By experiment, one obtains for SmAl20V2 (Fd-3m, 184 atoms per cell, 298 K, diffraction) a unit cell volume of 3080 Å³.

Measurements on Cs3GaF6 (Fm-3m, 40 atoms per cell, diffraction) yield a unit cell volume of 843.3 Å³.